compound; space group; case; method; remark; result; measured
hexagonal NaSnN; #186; -; r2SCAN+rVV10; -; "density 4.96 g/cm³; energy above competing phases 18 meV/atom; cohesive energy 3.34 eV/atom"; -
tetragonal KGe2Cl5; #140; -; r2SCAN+rVV10; -; magnetic moment 0.00 μB per atom; -
tetragonal LiZnPS4; #82; -; PBE; -; "shear modulus 16 GPa; Young's modulus 40 GPa"; -
hexagonal Lu3SeSF5; #186; -; r2SCAN+rVV10; -; volume 14.2 Å³ per atom; -
CsCl-type LuAu; -; -1.5% biaxial strain in the (001) plane; PBE+D3(BJ); -; calculated band gap 0.00 eV; unstrained LuAu (CsCl type, Pm-3m): band gap 0 eV (a metal, no gap)
CaPd2Ge2; I4/mmm; -; r2SCAN, for the best-conducting or the mean polarisation; -; energy of the lowest plasmon for the best-conducting or the mean polarisation 14.42 eV; -
RbCu3Br2Cl2; C2; -; r2SCAN; -; volume 26.5 Å³ per atom; -
tetragonal NaPtPb; #129; -; r2SCAN; -; volume 25.1 Å³ per atom; -
CaO; -; at 12 GPa; r2SCAN; doubtful: the cell isn't fully relaxed; electron effective mass 0.54 electron masses; CaO (phase not stated) at ambient pressure: electron mass 0.68 m_e (700 to 800 K, polaron, Hall mobility)
monoclinic Tl2ZrS3; #11; -; r2SCAN; -; formation energy -1.18 eV per atom; -
orthorhombic W2AlB4; #71; -; PBE; -; volume 9.6 Å³ per atom; -
rhombohedral Ni5S8; #166; -; PBE; -; "density 4.49 g/cm³; energy above competing phases 122 meV/atom; cohesive energy 3.94 eV/atom; states at Fermi level 0.63 per eV per atom"; -
rhombohedral Li3SF; #167; -; r2SCAN; -; "density 2.08 g/cm³; energy above competing phases 76 meV/atom; cohesive energy 3.81 eV/atom"; -
orthorhombic La5C2I9; #45; gap: HSE06, wavelength: 589, thickness: 500; r2SCAN+rVV10 with independent particles and HSE06's gap, at long wavelengths; -; "long-wave refractive index by independent particles 2.41; long-wave birefringence by independent particles 0.125"; -
trigonal La2CCl2; #164; -; r2SCAN+rVV10; -; "density 4.61 g/cm³; energy above competing phases 158 meV/atom; cohesive energy 5.44 eV/atom"; -
tetragonal Na2CaTiO4; #121; -; r2SCAN; -; "density 2.68 g/cm³; energy above competing phases 83 meV/atom; cohesive energy 5.25 eV/atom"; -
hexagonal HfMoN2; #187; -; MACE-MPA-0 (machine-learned potential); without LO-TO splitting; highest zone-center phonon 437 cm⁻¹; -
rhombohedral BAlSb2; #160; -; PBEsol; -; formation energy 0.34 eV per atom; -
orthorhombic TlTaO4; #30; -; HSE06; -; volume 12.7 Å³ per atom; -
P-AuBr; -; -; HSE06+D3; -; "calculated least direct gap 2.73 eV; density 8.56 g/cm³"; AuBr (phase not stated): density 7.9 g/cm³
trigonal KSc(SO4)2; #147; -; r2SCAN; -; energy above competing phases -20 meV/atom; -
antifluorite K2Te; -; -; GW (G0W0 from PBEsol); -; calculated band gap 3.66 eV; -
trigonal Rb2Sb2Al2O7; #164; -; PBEsol; without LO-TO splitting; highest zone-center phonon 995 cm⁻¹; -
tetragonal Ag2FeSnS4; #82; -; r2SCAN; -; formation energy -0.39 eV per atom; Ag2FeSnS4 (I-42m): formation enthalpy -322.1 kJ/mol (298 K, solid-state EMF)